Computed values

Crystal & Space group & Case & Functional & Result & measured \\
\hline
NaBaCoH6 & F-43m & +2.25% shear strain between [110] and [001] & PET-OMat-S (machine-learned potential) & strain energy E$_{s}$ 0.168 meV per atom; shear stress σ$_{s}$ 0.218 GPa & - \\
RhNiLaSi$_{2}$ & P4/nmm & - & DFT-r2SCAN & zz component of the La electric-field-gradient tensor in its principal axis system 1.13 ×10²¹ V/m²; EFG asymmetry parameter η at the La site 0.00; absolute value of the nuclear quadrupole coupling constant of lanthanum 5.61 MHz; frequency of the uppermost La NQR line 1.20 MHz; zz component of the Ni electric-field-gradient tensor in its principal axis system -1.11 ×10²¹ V/m²; EFG asymmetry parameter η at the Ni site 0.00 & - \\
Zn$_{2}$Rh$_{2}$Ge & P4/mbm & - & DFT-r2SCAN & per-atom electron population of the occupied Rh(4d) states 8.6; occupied Rh 4d band centre relative to E$_{F}$ -2.99 eV; per-atom electron population of the occupied Zn(3d) states 10; occupied Zn 3d band centre relative to E$_{F}$ -7.43 eV; per-atom electron population of the occupied Ge(4s) states 1.5; occupied Ge 4s band centre relative to E$_{F}$ -9.74 eV & - \\
VCu$_{2}$Te$_{4}$ & P$\bar{4}$2m & - & rVV10 & incompressibility 25 GPa & - \\
MgGa9Al2 & P4/mmm & - & DFT-r2SCAN & interband imaginary permittivity ε″ at 3 eV 4.9; interband imaginary permittivity ε″ at 5 eV 1.1 & - \\
MgAl2S4 & P-42m & - & DFT (LDA) & cell volume per atom 20.8 Å³/atom & MgAl2S4 (Pnma): volume 19.10 Å³/atom (diffraction) \\
L21 SnZrPd$_{2}$ (100) & - & outermost layer ZrSn, subsurface 2 Pd and, on the other side, outermost layer 2 Pd, subsurface ZrSn & DFT-r2SCAN & mean specific surface energy 1.60 J/m^2; isotropic part of the mean tensile surface stress 2.1 N/m & - \\
Sn$_{2}$S$_{3}$ & P2$_{1}$/m & - & HSE06 + SOC & Seebeck coefficient at zero doping and T = 900 K -125 μV K⁻¹ & - \\